Calculated properties

Task: estimate the MACE-MPA-0 (machine-learned potential) result for Au2MgMnN2Ni4 (I4/mmm) (remark: not the ground state).
Answer: mean atomic volume 12.0 A^3/atom

Q: What does DFT-PBEsol give for GeRh4SiTi2 (Cmmm) (+1.5% (001) biaxial strain)?
A: The mean atomic volume is 13.9 A^3/atom.

Task: estimate the HISS result for platinum digermanide (Pnnm) (-1% (001) biaxial strain).
Answer: mean atomic volume 17.1 A^3/atom
In the lab, unstrained PtGe2 (Pnnm) shows a volume of 17.39 Å³/atom (diffraction).

Q: What does r2SCAN+D3(BJ) give for MoS2 (R-3m)?
A: The mean atomic volume is 17.7 A^3/atom.
Experiment gives MoS2 (R3m) a volume of 17.61 Å³/atom (diffraction).

Task: estimate the r2SCAN+rVV10 result for MgTe5Zn4 (I-4).
Answer: mean atomic volume 29.1 A^3/atom

Task: estimate the DFT-r2SCAN result for K2Br3F6 (C2/c).
Answer: mean atomic volume 23.2 A^3/atom

Q: What does revPBE give for EuK2Se5Si (P21/c)?
A: The mean atomic volume is 31.4 A^3/atom.
Experiment gives it a volume of 28.44 Å³/atom (171 K, diffraction).

Q: What does DFT-r2SCAN give for Co4Pd12S7 (I-43m)?
A: The mean atomic volume is 15.1 A^3/atom.

Task: estimate the r2SCAN+U result for LaNi3O6 (C2/m).
Answer: mean atomic volume 12.2 A^3/atom

Q: What does r2SCAN+U give for Mo2O13P3 (P-1)?
A: The mean atomic volume is 14.5 A^3/atom.

Q: What does r2SCAN+rVV10 give for GaKSb4 (Pnma)?
A: The mean atomic volume is 32.4 A^3/atom.

Q: What does DFT-r2SCAN give for RhPdCu2Sn8Sb4 (I4/mmm)?
A: The mean atomic volume is 23.9 A^3/atom.